First-principles data

NbHfC2 (P4/mmm); PBE; bulk modulus: 271 GPa
monoclinic TaTe2 (C2/m), spin polarisation off; r2SCAN+rVV10; density: 9.04 g/cm³; cohesive energy: 4.88 eV/atom; states at Fermi level: 0.342 per eV per atom; vs expt.: TaTe2 (monoclinic, C2/m): density = 9.4 g/cm³ (298 K)
InPd2Mg (Fm-3m); r2SCAN; density: 8.81 g/cm³; cohesive energy: 3.78 eV/atom; states at Fermi level: 0.35 per eV per atom
wurtzite BP (P63mc), at 2 GPa; PBEsol; elastic constant C13: 32.71 GPa; elastic constant C33: 479.0 GPa; elastic constant C44: 135.0 GPa; Poisson's ratio (Hill average): 0.143; longitudinal speed of sound in a polycrystal: 11.46 km/s; transverse speed of sound in a polycrystal: 7.394 km/s; vs expt.: BP (F-43m) at ambient pressure: Poisson's ratio = 0.19
Rh2BaSb2(1 0 3) surface (I4/mmm); r2SCAN+rVV10; surface energy: 0.8 J/m2
KB2H7 (Imm2); PBE; density: 0.91 g/cm³; cohesive energy: 3.17 eV/atom
Ga3AlN4 (I-42m); PBEsol+D3(BJ); calculated smallest direct gap: 2.485 eV; vs expt.: Ga3AlN4 (alloy, P63mc): band gap = 3.95 eV (film, 106 nm, 300 K, spectroscopic ellipsometry)
Sn2KCsP2 (P6_3/mmc); rev-vdW-DF2; volume: 31 Å³/atom
Pb2CdTb2Li (P3m1); r2SCAN; density: 9.38 g/cm³; energy above competing phases: 43 meV/atom; states at Fermi level: 0.41 per eV per atom
GaAlAg2As2I2(1 0 0) surface (C2), 9.2 Å slab; PBEsol+D3; calculated band gap: 0.6 eV
α-Li3N; r2SCAN; density: 1.33 g/cm³; cohesive energy: 2.83 eV/atom; vs expt.: density = 1.28 g/cm³
WFe2O6 (I4/mmm); PBE; net magnetic moment: 0.0 μB/atom
thortveitite-type In2Ge2O7 (C2/m); r2SCAN+rVV10; volume: 13 Å³/atom; vs expt.: volume = 12.54 Å³/atom (diffraction)
Cs3S4I9 (P2); r2SCAN+rVV10; volume: 46 Å³/atom
BaZn2Al2 (I4/mmm); r2SCAN; density: 4.82 g/cm³; energy above competing phases: 0 meV/atom; cohesive energy: 2.71 eV/atom; states at Fermi level: 0.39 per eV per atom
SrZrN2 (R-3m); r2SCAN; density: 5.89 g/cm³; energy above competing phases: -85 meV/atom; cohesive energy: 5.83 eV/atom
ScCrFeSi2 (Cmme); r2SCAN; density: 4.65 g/cm³; cohesive energy: 4.76 eV/atom; states at Fermi level: 0.395 per eV per atom
Cs2GeTe2S (C2/m); r2SCAN+rVV10; density: 4.22 g/cm³; energy above competing phases: 17 meV/atom; cohesive energy: 3.20 eV/atom
BiAg3S2Br2 (R-3m); r2SCAN+rVV10; formation energy: -0.4 eV/atom
Nb2BeO4 (Pmc2_1); PBE; formation energy: -2.3 eV/atom
TaW2N3 (P-62m); r2SCAN; elastic constant C44: 145.4 GPa; Poisson's ratio (Hill average): 0.282; longitudinal speed of sound in a polycrystal: 6.412 km/s; transverse speed of sound in a polycrystal: 3.531 km/s; elastic Debye temperature: 537.3 K
zinc-blende GaAs; LDA; volume: 22 Å³/atom; vs expt.: volume = 22.59 Å³/atom (diffraction)
LaTeCl (Pnma); HSE06+D3; formation energy: -2.3 eV/atom
Sn2NiCo (Pmm2); PBE; lattice constant a: 3.421 Å; lattice constant b: 3.703 Å; lattice constant c: 5.294 Å; density: 8.791 g/cm³; mean distance to the nearest neighbour: 2.554 Å; shortest distance from Co to its first shell of neighbours: 2.555 Å